DFT results

Na2O [Fm-3m], at 2.5 GPa by PET-OMAD-S (machine-learned potential) -> lowest Γ-point phonon frequency excluding acoustic modes (imaginary reported as negative) 253.0 cm-1, coefficient of linear expansion at 300 K averaged over the three principal axes 25.79 ×10⁻⁶ K⁻¹, macroscopic Grüneisen parameter at 300 K 1.691, Cp(300 K) 68.67 J/(mol K), entropy at 298.15 K 72.00 J/(mol K); vs experimental value: Na2O (Fm-3m) at ambient pressure: heat capacity = 69.12 J/(mol K) (298 K), standard entropy = 75.06 J/(mol K) (298.15 K)
RhAl [R3̄m] by PBEsol -> coefficient of linear expansion at 300 K averaged over the three principal axes 8.684 ×10⁻⁶ K⁻¹, macroscopic Grüneisen parameter at 300 K 1.963, Cp(300 K) 45.46 J/(mol K), entropy at 298.15 K 50.62 J/(mol K)
Sr₄Sn₃VO₁₂ [P2₁] by a learned potential, harmonic, at constant volume, on a structure that the potential relaxed and DFT didn't -> lattice specific heat Cv at 298 K (harmonic phonons, ML potential) 396 J/(mol K)
BaB2C5 [C2] by PBEsol, quasi-harmonic to first order, at constant pressure, with the electrons' part, if any -> Cp at 300 K (PBEsol) 94.4 J/(mol K)
Sn₃PbO₈ [Immm] by PBEsol -> coefficient of linear expansion at 300 K averaged over the three principal axes 3.902 ×10⁻⁶ K⁻¹, macroscopic Grüneisen parameter at 300 K 0.785, Cp(300 K) 232.0 J/(mol K), entropy at 298.15 K 241.4 J/(mol K)
LiI [Fm3̄m] by PET-OMAD-S (machine-learned potential) -> coefficient of linear expansion at 300 K averaged over the three principal axes 36.71 ×10⁻⁶ K⁻¹, macroscopic Grüneisen parameter at 300 K 1.553, Cp(300 K) 50.24 J/(mol K), entropy at 298.15 K 83.60 J/(mol K); vs experimental value: linear thermal expansion coefficient = 59.4 10⁻⁶/K (300 K), Grüneisen parameter = 2.19 (NaCl structure, from thermal data), heat capacity = 51 J/(mol K) (298.15 K, evaluated compilation), standard entropy = 86.8 J/(mol K) (298.15 K, evaluated compilation)
AlB2-type ScB₂ by PBEsol -> lowest Γ-point phonon frequency excluding acoustic modes (imaginary reported as negative) 427.5 cm-1, coefficient of linear expansion at 300 K averaged over the three principal axes 5.654 ×10⁻⁶ K⁻¹, basal-plane linear expansion coefficient α⊥ at 300 K 4.321 ×10⁻⁶ K⁻¹, linear thermal expansivity along c at 300 K 8.320 ×10⁻⁶ K⁻¹, macroscopic Grüneisen parameter at 300 K 1.240, Cp(300 K) 48.87 J/(mol K); vs experimental value: linear thermal expansion coefficient = 7.1 10⁻⁶/K (293 to 873 K, average over directions), linear thermal expansion coefficient = 7.6 10⁻⁶/K (AlB2 type, along c, 293 to 873 K, X-ray diffraction)
diamond-cubic Ge by PBEsol -> Cp(300 K) 23.21 J/(mol K), entropy at 298.15 K 32.49 J/(mol K); vs experimental value: heat capacity = 22.2 J/(mol K) (diamond cubic, 293 K), standard entropy = 31.09 J/(mol K) (298.15 K, evaluated compilation)
CaTi2O4-type MgCr₂O₄ by harmonic phonons (r2SCAN+U, with PBEsol+U's Born charges) -> vibrational contribution to the entropy at T = 298 K from r2SCAN with a Hubbard U correction 104.3 J/(mol K), min ωph(q) over cell-doubling q (r2SCAN+U, < 0 if imaginary) 49 cm-1, first phononic bandgap edge ratio f_upper/f_lower from r2SCAN+U (1 when there is no gap) 1, r2SCAN+U wavenumber of the highest optical mode at Γ excluding the non-analytical term 702 cm-1, r2SCAN+U most negative phonon frequency (0 if no imaginary modes) 0 cm-1, lowest optical phonon frequency at Γ from r2SCAN+U (negative if imaginary) 70 cm-1; vs experimental value: MgCr2O4 (Fd-3m): standard entropy = 118 J/(mol K) (polycrystal, 298.15 K, low-temperature calorimetry), highest zone-centre phonon = 684 cm⁻¹ (single crystal, Raman)
ZnCN2 [C2/c] by a learned potential, harmonic, on a structure that the potential relaxed and DFT didn't -> first phononic band gap edge ratio from a machine-learned interatomic potential (upper/lower, 1 when there is no gap) 1.08, zero-point vibrational energy (ZPVE) from a machine-learning interatomic potential 105.4 meV/atom, vibrational entropy at 298 K by a learned potential 74.0 J/(mol K)
CsTi₂O₃F₃ [R3m], temperature: 300 by PET-MAD, anharmonic (SCPH), at 300 K, on a structure that the potential relaxed and DFT didn't -> volume at 300 K from SCPH with a machine-learned potential 15.28 Å^3/atom, lattice vibrational entropy at T = 300 K (SCPH, ML force field) 215.1 J/(mol K)
Zr3Ti2Ir3N [P63/mcm] by a learned potential, quasi-harmonic to first order, at constant pressure, on a structure that the potential relaxed and DFT didn't -> molar heat capacity Cp at 300 K using a machine-learning force field 207.0 J/(mol K)
Li2CrO3 [Immm] by r2SCAN+U, harmonic -> first phononic bandgap edge ratio f_upper/f_lower from r2SCAN+U (1 when there is no gap) 1, zero-point energy (r2SCAN+U) 73.7 meV/atom, vibrational contribution to the entropy at T = 298 K from r2SCAN with a Hubbard U correction 87.0 J/(mol K)
NaCl-type SnSb by PBEsol -> macroscopic Grüneisen parameter at 300 K 2.055, Cp(300 K) 51.30 J/(mol K), entropy at 298.15 K 95.02 J/(mol K)
ordered AlSb₀.₅P₀.₅ [P4̄m2] by PBE -> coefficient of linear expansion at 300 K averaged over the three principal axes 4.658 ×10⁻⁶ K⁻¹, macroscopic Grüneisen parameter at 300 K 0.604, Cp(300 K) 44.12 J/(mol K), entropy at 298.15 K 54.94 J/(mol K)
wurtzite CdSe [P6₃mc] by PBEsol -> lowest Γ-point phonon frequency excluding acoustic modes (imaginary reported as negative) 29.81 cm-1, coefficient of linear expansion at 300 K averaged over the three principal axes 3.406 ×10⁻⁶ K⁻¹, basal-plane linear expansion coefficient α⊥ at 300 K 3.854 ×10⁻⁶ K⁻¹, macroscopic Grüneisen parameter at 300 K 0.377, Cp(300 K) 48.18 J/(mol K), entropy at 298.15 K 86.56 J/(mol K); vs experimental value: linear thermal expansion coefficient = 3.8 10⁻⁶/K (300 K), linear thermal expansion coefficient = 3.7 10⁻⁶/K (wurtzite, in the basal plane, 300 K), heat capacity = 48.8 J/(mol K) (300 K), standard entropy = 83.3 J/(mol K) (hexagonal, 298 K)
YNbB₄ [P6/mmm] by r2SCAN, harmonic -> band-edge frequency ratio f_upper/f_lower of the first phononic bandgap calculated with r2SCAN (1 if no gap exists) 1.39, r2SCAN ZPE 87.8 meV/atom, r²SCAN-calculated S_vib at 298 K 76.2 J/(mol K)
c-BN by PET-OMAD-S (machine-learned potential) -> coefficient of linear expansion at 300 K averaged over the three principal axes 1.795 ×10⁻⁶ K⁻¹, macroscopic Grüneisen parameter at 300 K 0.812, Cp(300 K) 17.058 J/(mol K), entropy at 298.15 K 7.294 J/(mol K); vs experimental value: linear thermal expansion coefficient = 3.5 10⁻⁶/K (cubic (zincblende), 273 to 673 K, approximate), heat capacity = 15 J/(mol K) (zinc blende, 300 K, approximate); BN (phase not stated): standard entropy = 3.54 cal/(mol K) (298 K)
Na4IBr3 [Pm-3m] by LDA -> average ε∞ 3.200, coefficient of linear expansion at 300 K averaged over the three principal axes 35.83 ×10⁻⁶ K⁻¹, macroscopic Grüneisen parameter at 300 K 1.737, Cp(300 K) 204.80 J/(mol K), entropy at 298.15 K 347.68 J/(mol K), long-wavelength index of refraction (isotropic average) 1.789
cooperite (PtS) by PET-OMAD-S (machine-learned potential) -> lowest Γ-point phonon frequency excluding acoustic modes (imaginary reported as negative) 105.4 cm-1, coefficient of linear expansion at 300 K averaged over the three principal axes 7.170 ×10⁻⁶ K⁻¹, basal-plane linear expansion coefficient α⊥ at 300 K 6.135 ×10⁻⁶ K⁻¹, linear thermal expansivity along c at 300 K 9.239 ×10⁻⁶ K⁻¹, macroscopic Grüneisen parameter at 300 K 1.334, Cp(300 K) 44.02 J/(mol K); vs experimental value: heat capacity = 43.4 J/(mol K) (cooperite (B17), 298 K)
fcc Ir [Fm3̄m], at 4 GPa by PET-OMAD-S (machine-learned potential) -> coefficient of linear expansion at 300 K averaged over the three principal axes 6.021 ×10⁻⁶ K⁻¹, macroscopic Grüneisen parameter at 300 K 2.598, Cp(300 K) 24.16 J/(mol K), entropy at 298.15 K 33.69 J/(mol K); vs experimental value: Ir (Fm-3m) at ambient pressure: linear thermal expansion coefficient = 6.5 10⁻⁶/K (273 to 373 K), Grüneisen parameter = 2.39; Ir (fcc, Fm-3m) at ambient pressure: heat capacity = 25 J/(mol K) (298 K), standard entropy = 8.48 cal/(mol K) (298 K)
rock-salt LiH by PBEsol (remark: doubtful) -> coefficient of linear expansion at 300 K averaged over the three principal axes 27.13 ×10⁻⁶ K⁻¹, macroscopic Grüneisen parameter at 300 K 1.087, Cp(300 K) 27.36 J/(mol K), entropy at 298.15 K 18.026 J/(mol K); vs experimental value: linear thermal expansion coefficient = 36 10⁻⁶/K (NaCl type), heat capacity = 29.15 J/(mol K) (300 K), standard entropy = 20 J/(mol K) (298.15 K)
Ti₂NbAl [Fm3̄m] by PBEsol, quasi-harmonic to first order, at constant pressure -> Cp at 300 K (PBEsol) 95.2 J/(mol K)
Ti2Ni5Pt [Cmcm] by PBEsol, quasi-harmonic to first order, at constant pressure -> Cp at 300 K (PBEsol) 188.8 J/(mol K)
GdMn₂B₆ [Immm] by PBEsol, quasi-harmonic to first order, at constant pressure, with the electrons' part, if any -> Cp at 300 K (PBEsol) 148.5 J/(mol K)
TiP₂ [Pnma] by a learned potential, quasi-harmonic to first order, at constant pressure, on a structure that the potential relaxed and DFT didn't -> molar heat capacity Cp at 300 K using a machine-learning force field 64.8 J/(mol K)
Cs₂PdC₂ [P3̄m1] by PET-OMAD-S (machine-learned potential) -> lowest Γ-point phonon frequency excluding acoustic modes (imaginary reported as negative) 24.88 cm-1, coefficient of linear expansion at 300 K averaged over the three principal axes 24.69 ×10⁻⁶ K⁻¹, basal-plane linear expansion coefficient α⊥ at 300 K 41.09 ×10⁻⁶ K⁻¹, linear thermal expansivity along c at 300 K -8.112 ×10⁻⁶ K⁻¹, macroscopic Grüneisen parameter at 300 K 1.428, Cp(300 K) 109.75 J/(mol K)
rock-salt ScAs [Fm-3m] by PBEsol -> coefficient of linear expansion at 300 K averaged over the three principal axes 10.73 ×10⁻⁶ K⁻¹, macroscopic Grüneisen parameter at 300 K 1.537, Cp(300 K) 47.28 J/(mol K), entropy at 298.15 K 58.64 J/(mol K)
NaBO₂ [P6₃/m], element: Na by r2SCAN, harmonic -> band-edge frequency ratio f_upper/f_lower of the first phononic bandgap calculated with r2SCAN (1 if no gap exists) 1.33, r2SCAN ZPE 98.6 meV/atom, r²SCAN-calculated S_vib at 298 K 73.2 J/(mol K), sodium phonon band centre ωav (r2SCAN) 191 cm-1, sodium mean force constant ⟨F⟩ calculated with r2SCAN 57 N/m; vs experimental value: NaBO2 (R-3c): standard entropy = 73.54 J/(mol K) (298 K)
Tb₂RuIn [Fm3̄m] by a learned potential, quasi-harmonic to first order, at constant pressure, on a structure that the potential relaxed and DFT didn't -> molar heat capacity Cp at 300 K using a machine-learning force field 99.2 J/(mol K)
rock-salt PbSe [Fm-3m] by PET-OMAD-S (machine-learned potential) -> coefficient of linear expansion at 300 K averaged over the three principal axes 21.84 ×10⁻⁶ K⁻¹, macroscopic Grüneisen parameter at 300 K 2.177, Cp(300 K) 51.32 J/(mol K), entropy at 298.15 K 105.02 J/(mol K); vs experimental value: linear thermal expansion coefficient = 19.4 10⁻⁶/K (298 K), Grüneisen parameter = 1.65 (NaCl type), heat capacity = 50.2 J/(mol K) (298.15 K, evaluated compilation), standard entropy = 102.5 J/(mol K) (clausthalite, 298.15 K)
Pd₅In₃ [Pbam] by PET-MAD corrected by r2SCAN, by thermodynamic integration -> ΔH_fus (DFT-corrected potential) 118.4 kJ/mol, volume change on fusion from a machine-learning potential with DFT corrections 6.1 %, Tm 1245 K